Computed values

We ran DFT-r2SCAN on LiGe2N3 (No. 36) and found that its r2SCAN band gap at room temperature is 2.96 eV. As measured, it has a band gap of 3.9 eV (powder, diffuse reflectance).

When ordered Sc0.125Ga0.375Al0.5N (No. 156) is calculated with DFT-PBEsol, the elastic Debye temperature θ_D is 675.6 K.